Simulation summary

* HfSiO4 [I41/amd], Hf vacancy: HSE06 (remark: the host may rearrange around v_Hf(+1)) total magnetization for charge state q = +1 1 Bohr magnetons
* trigonal Ir-Co compound Ir₅Co₇ [No. 156]: MACE-MPA-0 (machine-learned potential) (remark: not the ground state) K0 275 GPa
* gamma-indium(II) selenide: r²SCAN+rVV10 and r²SCAN C11 71.6 GPa, C12 23.8 GPa, C13 12.8 GPa, C33 32.4 GPa, C44 10.1 GPa, C14 3.0 GPa [expt.: C33 = 36 GPa]
* trigonal barium rhodium plutonium oxide BaRhPuO₆ [No. 163]: r²SCAN spacing between the uppermost valence band and the next one of like spin 0.00 eV
* orthorhombic tin sesquiselenide (Sn₂Se₃) [No. 62]: r²SCAN+rVV10 DOS effective mass md* of the conduction band 0.90 m_0, conduction band effective density of states Nc at 300 K 2.1e+19 cm^-3, CB1–CB2 separation 0.14 eV, effective mass of holes 0.93 m_0, hole density-of-states effective mass 2.1 m_0, effective valence band density of states (300 K) 7.6e+19 cm^-3
* tetragonal hafnium oxysulfide (HfOS) [No. 129]: r²SCAN hafnium electric field gradient (Vzz) -1.07 ×10²¹ V/m², Hf-site field-gradient asymmetry parameter 0.00, magnitude of the Hf quadrupole coupling constant 87.3 MHz, highest nuclear quadrupole resonance frequency of hafnium 18.7 MHz, oxygen electric field gradient (Vzz) 2.11 ×10²¹ V/m², O-site field-gradient asymmetry parameter 0.00
* hexagonal samarium beryllium chromium sulfide Sm₃BeCrS₇ [No. 173]: r²SCAN beryllium electric field gradient (Vzz) 0.096 ×10²¹ V/m², Be-site field-gradient asymmetry parameter 0.00, magnitude of the Be quadrupole coupling constant 0.123 MHz, highest nuclear quadrupole resonance frequency of beryllium 0.062 MHz, chromium electric field gradient (Vzz) -1.02 ×10²¹ V/m², Cr-site field-gradient asymmetry parameter 0.00
* orthorhombic strontium palladium zinc silicide Sr₂Pd₃ZnSi₄ [No. 21], Ga_Si (site 3 of 3), 1 in 12: r²SCAN energy of substitution -0.02 eV
* Sr2Rh2Cu15 [R-3m]: r²SCAN R at λ = 450 nm 58 %, R at λ = 550 nm 63 %, R at λ = 633 nm 62 %, R at λ = 650 nm 63 %
* orthorhombic La-Pt-Ga compound La₃Pt₄Ga₄ [No. 71]: r²SCAN energy width ΔE of the hyperbolic window 0.00 eV, mean imaginary part of the interband dielectric function from 800 to 2500 nm 35
* monoclinic strontium chromium tungsten oxide Sr₂CrWO₆ [No. 14]: r²SCAN+U strontium electric field gradient (Vzz) -2.28 ×10²¹ V/m², Sr-site field-gradient asymmetry parameter 0.36, magnitude of the Sr quadrupole coupling constant 16.8 MHz, highest nuclear quadrupole resonance frequency of strontium 2.77 MHz, chromium electric field gradient (Vzz) 3.22 ×10²¹ V/m², Cr-site field-gradient asymmetry parameter 0.43
* kravtsovite (Ag₂PdS): r²SCAN partial DOS of Pd 4d states at EF per eV and Pd atom 0.14, partial DOS of Ag 4d states at EF per eV and Ag atom 0.012, partial DOS of S 3p states at EF per eV and S atom 0.10
* tetragonal Mg-Hf-Au compound MgHf₂Au₃ [No. 123], at 5 GPa: HSE06 lowest optical phonon frequency at Γ (imaginary shown as negative) 56.16 cm^-1
* cubic Yb(100) contact on cubic SrO(100): r²SCAN+rVV10 with HSE06 band edges (remark: this method failed a lab check: a barrier's change between two metals on one substrate) n-type Schottky barrier -0.121 eV, p-type Schottky barrier 4.90 eV
* cubic MgS(100) covered by orthorhombic Gd₃NbO₇(100), lattice match 2: r²SCAN+rVV10 ideal work of separation 0.859 J/m2, shortest nearest-neighbour distance across the interface 2.00 Å, interface dipole -1.76 eV
* monoclinic lead sulphide (PbS) [No. 11], (010) surface, 6.0 Å film: EV93 calculated direct gap Eg,dir 1.376 eV [expt.: bulk PbS (rocksalt, Fm-3m): smallest direct gap = 0.41 eV (300 K, direct)]
* tetragonal Bi₂ErO₄Cl [No. 123], V_Er: r²SCAN with HSE06 band edges (remark: further charges may be stable) zero-phonon line energy E_ZPL for capture of an electron by the defect with charge -2 1.33 eV, lattice reorganization energy λ (e⁻ capture, initial q = -2) 1.00 eV, mean phonon energy of the q → q − 1 electron-capture transition with q = -2 39 meV, lower-bound Huang-Rhys factor for capture of an electron by the defect with charge -2 25.6, classical barrier for electron capture by multiphonon emission at a center of charge -2 0.03 eV
* trigonal lanthanum chromium plutonium oxide LaCrPuO₆ [No. 163]: r²SCAN hole effective mass in the ab plane 4.9 m_0, c-axis hole mass mh,c 4.0 m_0
* trigonal chromium manganese gallium carbide CrMn₃Ga₂C₂ [No. 156]: r²SCAN shear elastic modulus 94.4 GPa, Young's modulus (Y) 231 GPa, Poisson's coefficient ν 0.23, crystal density 6.90 g/cm³, hydrostatic bulk modulus 139 GPa, universal anisotropy 0.06
* trigonal barium strontium tin oxide Ba₃SrSn₂O₆ [No. 164]: r²SCAN E_hull 14 meV per atom, crystal binding energy relative to isolated atoms 5.09 eV atom⁻¹, crystal density 5.75 g/cm³, formation energy with SOC -2.469 eV atom⁻¹
* CaIr2 [P63/mmc]: r²SCAN DOS at the Fermi level (SOC included) 0.78 per eV per atom, cohesive energy including spin-orbit coupling 5.50 eV atom⁻¹
* orthorhombic Ru₂HoSiC [No. 63]: r²SCAN with the coupling to phonons Sommerfeld coefficient γ (r2SCAN, SOC-corrected where applicable) 7.07 mJ/(mol K²)
* gallium(III) arsenide (GaAs), B_Ga–As_Ga complex: HSE06 (remark: shallow levels aren't counted) highest stable charge state q_max 2 e, lower limit of the stable charge-state range 0 e
* monoclinic C₈H₇NO₂ [No. 4]: HISS calculated band gap 3.87 eV